Crystal  Space group  Functional  Bulk modulus [GPa]  lab value
calcium chromium nitride Ca2Cr2N3  C2/m, no. 12  r²SCAN  115  -
Ag2SiTe3  Imm2, no. 44  MACE-MPA-0 (machine-learned potential)  34  -
KSb(PO4)2  R-3, no. 148  r²SCAN  29  -
Mn-Co compound MnCo5  P4/mmm, no. 123  r²SCAN  186  -
hafnium zirconium carbide HfZr4C4  P-1, no. 2  r²SCAN  189  -
La4GaPS2  P2/m, no. 10  r²SCAN+rVV10  71  -
Cs2Au2Zn2Te3Se  Cm  GGA-PBEsol  19  -
Ag5BS4  Pmmn, no. 59  r²SCAN  62  -
Sr-Ag-Zn-Al compound Sr2Ag4Zn3Al  P-4m2, no. 115  r²SCAN  60  -
Ni6Ge2Si  P-62m, no. 189  MACE-MPA-0 (machine-learned potential)  180  -
Ta4Nb5Rh  P4/mmm  r²SCAN  198  -
orthorhombic nickel monosilicide  Pnma, no. 62  GGA-PBE  167  bulk modulus = 165 GPa (powder, 300 K, synchrotron X-ray diffraction in a diamond anvil cell)